Simulation summary

* NaLaSe$_{2}$ in R$\bar{3}$m, element: Na: r2SCAN, harmonic, at constant volume lattice specific heat at 298 K in the harmonic approximation (r2SCAN) 96.8 J/(mol K)
* LiBF$_{4}$ in I4$_{1}$/a: r2SCAN+rVV10, harmonic, at constant volume lattice specific heat at 298 K in the harmonic approximation (r2SCAN) 101.4 J/(mol K)
* Ti$_{4}$As$_{3}$ in I$\bar{4}$3d: PBEsol, quasi-harmonic to first order, at constant pressure, with the electrons' part, if any isobaric heat capacity C$_{p}$ at room temperature (PBEsol) 167.3 J/(mol K)
* PbLuInS4 in Pnma, element: Pb: a learned potential, harmonic, on a structure that the potential relaxed and DFT didn't harmonic lattice entropy at 298 K from ML force field phonons 249.2 J/(mol K), average vibrational frequency of Pb from a machine-learning potential 57 cm⁻¹, 1D u$_{rms}$ (Pb, 298 K, ML potential) 0.131 Å
* alpha-GeTe: DFT-PBEsol lowest Γ-point phonon frequency excluding acoustic modes (imaginary reported as negative) 73.69 cm⁻¹, mean coefficient of linear thermal expansion at room temperature 13.55 10⁻⁶/K, linear thermal expansion coefficient perpendicular to the c axis at room temperature 16.66 10⁻⁶/K, linear thermal expansivity along c at room temperature 7.342 10⁻⁶/K, Grüneisen constant γ at room temperature 1.124, constant-pressure heat capacity (Cp) at room temperature 49.44 J/(mol K); vs lab value: linear thermal expansion coefficient 23 10⁻⁶/K (298 K), heat capacity 51.88 J/(mol K) (298 K)
* ZrBeSi in I41md: PBEsol, quasi-harmonic to first order, at constant pressure isobaric heat capacity C$_{p}$ at room temperature (PBEsol) 58.8 J/(mol K)
* Al$_{2}$SbP in R$\bar{3}$m: PET-OMAD-S (machine-learned potential) lowest Γ-point phonon frequency excluding acoustic modes (imaginary reported as negative) 108.3 cm⁻¹, mean coefficient of linear thermal expansion at room temperature 20.63 10⁻⁶/K, linear thermal expansion coefficient perpendicular to the c axis at room temperature -7.363 10⁻⁶/K, linear thermal expansivity along c at room temperature 76.63 10⁻⁶/K, Grüneisen constant γ at room temperature 2.452, constant-pressure heat capacity (Cp) at room temperature 97.08 J/(mol K)
* CaMgCdBr6 in P312: r2SCAN+rVV10, harmonic first phonon band gap edge ratio from r2SCAN (upper/lower, 1 when there is no gap) 1.16, E$_{ZPE}$ (r2SCAN) 23.2 meV/atom, S$_{vib}$(298 K, r2SCAN) 375.3 J/(mol K)
* Al$_{2}$PAs in P3m1: DFT-PBEsol lowest Γ-point phonon frequency excluding acoustic modes (imaginary reported as negative) 82.74 cm⁻¹, mean coefficient of linear thermal expansion at room temperature 3.062 10⁻⁶/K, linear thermal expansion coefficient perpendicular to the c axis at room temperature 3.170 10⁻⁶/K, linear thermal expansivity along c at room temperature 2.847 10⁻⁶/K, Grüneisen constant γ at room temperature 0.443, constant-pressure heat capacity (Cp) at room temperature 85.72 J/(mol K)
* chalcopyrite LiAlTe$_{2}$: DFT-PBEsol lowest Γ-point phonon frequency excluding acoustic modes (imaginary reported as negative) 45.39 cm⁻¹, mean coefficient of linear thermal expansion at room temperature 8.961 10⁻⁶/K, Grüneisen constant γ at room temperature 0.628, constant-pressure heat capacity (Cp) at room temperature 91.36 J/(mol K), entropy at 298.15 K 142.44 J/(mol K)
* Sc$_{2}$Pd$_{6}$H in P4/mmm: PBEsol, quasi-harmonic to first order, at constant pressure, with the electrons' part, if any isobaric heat capacity C$_{p}$ at room temperature (PBEsol) 214.2 J/(mol K)
* Cs$_{2}$LiAlCl$_{6}$ in Fm$\bar{3}$m: PBEsol, harmonic ω$_{upper}$/ω$_{lower}$ for the first phonon band gap (PBEsol, 1 if none) 1.24, PBEsol zero-point energy 27.1 meV/atom, phonon entropy at 298 K calculated with the PBEsol functional 387 J/(mol K), constant-volume heat capacity at 298 K (PBEsol, harmonic approximation) 237 J/(mol K)
* MgRh2Ge in Fm-3m: a learned potential, quasi-harmonic to first order, at constant pressure, on a structure that the potential relaxed and DFT didn't C$_{p}$ at room temperature (MLIP) 93.6 J/(mol K)
* alpha-NaFeO2-type KBiS$_{2}$: DFT-PBEsol lowest Γ-point phonon frequency excluding acoustic modes (imaginary reported as negative) 72.39 cm⁻¹, mean coefficient of linear thermal expansion at room temperature 18.76 10⁻⁶/K, linear thermal expansion coefficient perpendicular to the c axis at room temperature 17.91 10⁻⁶/K, linear thermal expansivity along c at room temperature 20.46 10⁻⁶/K, Grüneisen constant γ at room temperature 1.587, constant-pressure heat capacity (Cp) at room temperature 97.92 J/(mol K)
* Al(OH)$_{3}$ in R3c, temperature: 300: PET-OMAD, anharmonic (SCPH), at 300 K (on a structure that the potential relaxed and DFT didn't) mean atomic volume at room temperature by SCPH with a machine-learned force field (MLFF) 6.85 Å³ per atom, S$_{vib}$ (300 K, SCPH, MLIP) 63.0 J/(mol K); vs lab value: Al2O3(H2O)3 (gibbsite/bayerite, P21/c): standard entropy 136.9 J/(mol K) (298.15 K); Al(OH)3 (P21/c): volume 7.39 Å³/atom (diffraction)
* TaAu2 in I4/mmm, element: Au: PBEsol, harmonic, at constant volume constant-volume heat capacity at 298 K (PBEsol, harmonic approximation) 72.9 J/(mol K)
* rock-salt CsH: DFT-PBE (remark: doubtful) mean coefficient of linear thermal expansion at room temperature 44.57 10⁻⁶/K, Grüneisen constant γ at room temperature 1.176, constant-pressure heat capacity (Cp) at room temperature 43.20 J/(mol K), entropy at 298.15 K 74.44 J/(mol K); vs lab value: heat capacity 40.6 J/(mol K) (298 K)
* cubic TiC: PBEsol, quasi-harmonic to first order, at constant pressure, with the electrons' part, if any isobaric heat capacity C$_{p}$ at room temperature (PBEsol) 34.4 J/(mol K); vs lab value: heat capacity 8.08 cal/(mol K) (298.15 K, low-temperature calorimetry)
* PaRhSn in F$\bar{4}$3m: PBEsol, quasi-harmonic to first order, at constant pressure, with the electrons' part, if any isobaric heat capacity C$_{p}$ at room temperature (PBEsol) 75.6 J/(mol K)
* La$_{3}$Lu$_{4}$YO$_{12}$ in Pm: PBEsol, quasi-harmonic to first order, at constant pressure, with the electrons' part, if any isobaric heat capacity C$_{p}$ at room temperature (PBEsol) 424 J/(mol K)
* PbFCl-type BaFCl: PET-OMAD-S (machine-learned potential) lowest Γ-point phonon frequency excluding acoustic modes (imaginary reported as negative) 77.36 cm⁻¹, mean coefficient of linear thermal expansion at room temperature 23.08 10⁻⁶/K, linear thermal expansion coefficient perpendicular to the c axis at room temperature 25.32 10⁻⁶/K, linear thermal expansivity along c at room temperature 18.59 10⁻⁶/K, Grüneisen constant γ at room temperature 1.783, constant-pressure heat capacity (Cp) at room temperature 73.77 J/(mol K)
* Ho$_{2}$RuGa in P4/mmm: PBEsol, harmonic phonon entropy at 298 K calculated with the PBEsol functional 166.8 J/(mol K), lowest cell-doubling zone-boundary phonon frequency from PBEsol (imaginary frequencies given as negative) 42 cm⁻¹, PBEsol wavenumber of the highest mode at q = 0 with no LO-TO correction 159 cm⁻¹, average phonon frequency (PBEsol) 115 cm⁻¹, PBEsol zero-point energy 21.3 meV/atom, ω$_{upper}$/ω$_{lower}$ for the first phonon band gap (PBEsol, 1 if none) 1
* YOs$_{4}$P$_{12}$ in Im$\bar{3}$: PBEsol, quasi-harmonic to first order, at constant pressure, with the electrons' part, if any isobaric heat capacity C$_{p}$ at room temperature (PBEsol) 366 J/(mol K)
* CoTe2 in P-3m1: PBEsol with the coupling to phonons linear specific heat coefficient 5.01 mJ/(mol K²); vs lab value: CoTe2 (Pnnm): Sommerfeld coefficient 12.45 mJ/(mol K²) (below 7 K, from the heat capacity, on a single crystal)